Computed values

NaB<sub>5</sub>C (P4mm) was studied in r2SCAN meta-GGA, where its static dielectric constant κ equals 8.7.

Within r²SCAN+rVV10, BiAlO3 (R-3) is found to have a G of 37 GPa and a modulus of elasticity in tension of 88 GPa.

Within DFT (PBEsol), MgPr<sub>2</sub>O<sub>4</sub> (Cmce) is found to have a volumetric mass density of 6.63 g/cm3.

Within r2SCAN meta-GGA, tetragonal AuZr6N4 (I4/mmm) is found to have a volumetric mass density of 8.32 g/cm3, a cohesive energy of 6.71 eV/atom and a D(E<sub>F</sub>) of 0.386 per eV per atom.

Hg in GaN was studied in HSE06 with charge correction, and PBE+U band edges corrected to HSE06, where its defect level above the VBM equals 0.9975 eV and its PL energy equals 2.06 eV.

A neutral Al vacancy (next to 11 Al and 1 Cu) in CuAl7 (Cmmm) (32-atom cell) was studied in DFT (PBE), where its mean radial displacement of the defect's first coordination shell (positive outward) equals -0.064 angstrom and its maximum displacement of a host atom from its unrelaxed position equals 0.120 angstrom.

Zn<sub>2</sub>BaP<sub>2</sub> (I4/mmm) was studied in r2SCAN meta-GGA, where its volumetric mass density equals 5.15 g/cm3, its decomposition energy ΔE<sub>d</sub> (compound minus competing phases) equals 25 meV atom⁻¹ and its cohesive energy equals 3.17 eV/atom.

Tc<sub>2</sub>YNaO<sub>6</sub> (P2<sub>1</sub>/m) was studied in r2SCAN meta-GGA, where its atomic volume equals 11.4 A^3/atom.

TlCu2InS4 (I-4) was studied in r2SCAN meta-GGA, where its ΔH<sub>f</sub> equals -0.48 eV/atom.

CsCl-type rubidium chloride was studied in DFT (PBEsol) (remark: without LO-TO splitting), where its maximum zone-center phonon frequency (no LO-TO splitting) equals 102 cm⁻¹. Experimentally, RbCl (Fm-3m) has a highest zone-centre phonon of 118 cm⁻¹ (film, far-infrared transmission).

A sheet of MoSSe (Cm) (1 layer) was studied in PET-OMat-S+D3(BJ) (machine-learned potential), where its cleaving energy equals 0.52 J/m^2.

Within r2SCAN meta-GGA, Hg3GaSn2F9 (P-1) is found to have a calculated Kane parameter E<sub>p</sub> for the transition across the lowest direct bandgap of 0.68 eV.